Formula	Space group	Functional	Remark	Enthalpy of formation [eV per atom]	experiment
alpha-tungsten hexachloride	-	PBE+D3	-	-1.00	formation enthalpy -602.5 kJ/mol, or -0.8921 eV/atom (298 K)
SnAsTe3	#160	r²SCAN+rVV10	-	-0.10	-
NbMoCu3Al3	#25	MACE-MPA-0 (machine-learned potential)	-	-0.02	-
Cd4Mg3S6Se	#160	HSE06	-	-1.07	-
Mg2NiCr3S8	#166	r2SCAN	-	-1.09	-
C6H6CoNO3P	#2	r²SCAN+rVV10	-	-0.55	-
Bi4GeTe7	#164	revPBE	it relaxed far from the starting structure	-0.23	formation enthalpy -231.7 kJ/mol (powder, 298 K, EMF of concentration cells)
Lu2Rh3Ge	R-3m	OFR2	doubtful: it includes the strain energy of another functional's geometry	-0.89	-